Crystal	Symmetry	System	measured	Functional	Volume [Å³/atom]
Hf3RhC	Cmcm	-	-	r²SCAN	16.7
Ag3 Au1 La4	P4/mmm	-	-	GGA-PBEsol	26.2
USn	R-3m	-	-	optB86b-vdW	23.3
As4 Ca2 Ni3 Rh1	P4̄m2	-	-	r²SCAN	16.6
CuPt-ordered Ga₀.₅Al₀.₅As	-	-0.75% biaxial strain in the (0001) plane	-	SevenNet-0 (machine-learned potential)	23.4
Al2 Cu4 Ni1	I4mm	-	-	r²SCAN	12.3
Ruddlesden-Popper Sr₄Fe₃O₁₀	-	-	-	r²SCAN+U	12.1
BaCu4TiO(PO4)4	P4/nmm	-	BaCu4TiO(PO4)4 (P4212): volume 12.16 Å³/atom (294 K, diffraction)	r²SCAN	12.3
Al1 Au1 Se2	Ibam	-	-	r²SCAN+rVV10	24.0
YCrGa5	P4/mmm	-	-	r²SCAN	18.4
Ag2 Hg1 Sn1 Te4	Amm2	-	-	r²SCAN	34.1
Cd1 Si1 Te3	P4₂/mnm	-	-	r²SCAN+rVV10	34.8